formula, source, volume of the conventional unit cell [Å³]
"Er2Ti2O7 (pyrochlore, Fd-3m, 88 atoms per cell)", measured, 1023
"CuAlS2 (chalcopyrite, I-42d, 16 atoms per cell, single crystal, X-ray powder diffraction)", measured, 296.8
"EuCd2Sb2 (trigonal, P-3m1, Z = 1, single crystal, single-crystal X-ray diffraction)", measured, 147
"C7H4Se (P21/c, 48 atoms per cell, 298 K, diffraction)", measured, 579.3